Simulation summary

HSE06+D3 predicts that zinc-blende CdS (F-43m) has a formation energy of -0.74 eV/atom. Experiment gives it a formation enthalpy of -148 kJ/mol (at 298 K, by oxide melt solution calorimetry).

DFT (r2SCAN) gives Cd2AlO4 (I4/mmm, #139) a formation energy of -1.69 eV/atom.

DFT (r2SCAN) predicts that Ti2WGa2 (P4/mbm, #127) has a formation energy of -0.35 eV/atom.

DFT (LDA) gives In2SiS3 (P-1, #2) (remark: doubtful: it includes the strain energy of another functional's geometry) a formation energy of -0.50 eV/atom.